Calculated properties

We ran r2SCAN+rVV10 on Ag2Br6Pt (I4/m, tetragonal) and found that its average volume per atom is 26.7 Å³ per atom.
Measurements on Na2Te (Fm-3m) find a volume of 32.60 Å³/atom (diffraction). When antifluorite sodium telluride is calculated with r2SCAN, the average volume per atom is 32.2 Å³ per atom.
When unstrained MgO (Fm-3m) is measured, the volume is 9.34 Å³/atom (diffraction). When magnesium oxide (MgO) (Fm-3m, cubic) ((001) in-plane biaxial strain of +2.4%) is calculated with PBEsol, the average volume per atom is 9.7 Å³ per atom.
We ran PBE on Gd3Pt2RhSn3 (P-62m, hexagonal) and found that its average volume per atom is 22.1 Å³ per atom.
When O4Pt2Ra (I41/a, tetragonal) is calculated with r2SCAN, the average volume per atom is 15.5 Å³ per atom.
We ran PBEsol on HfRe (Pm-3m, cubic) and found that its average volume per atom is 17.0 Å³ per atom.
When AlGaSb2 (P3m1, trigonal) is calculated with MS2, the average volume per atom is 28.9 Å³ per atom.
When AgCuGe2 (P-3m1) is calculated with PBEsol, the average volume per atom is 17.0 Å³ per atom.
We ran SevenNet-0 (machine-learned potential) on BaO6Pb2Sr (Cmmm, orthorhombic) and found that its average volume per atom is 16.0 Å³ per atom.
We ran PBE on Sc2B3C5 (Pmc21) and found that its average volume per atom is 9.1 Å³ per atom.
Measurements on AlNNd2O3 (I4mm) find a volume of 12.28 Å³/atom (diffraction). We ran PBE on AlNNd2O3 (I4mm, tetragonal) and found that its average volume per atom is 12.6 Å³ per atom.
We ran PBEsol on wurtzite AlP (P63mc) and found that its average volume per atom is 20.5 Å³ per atom.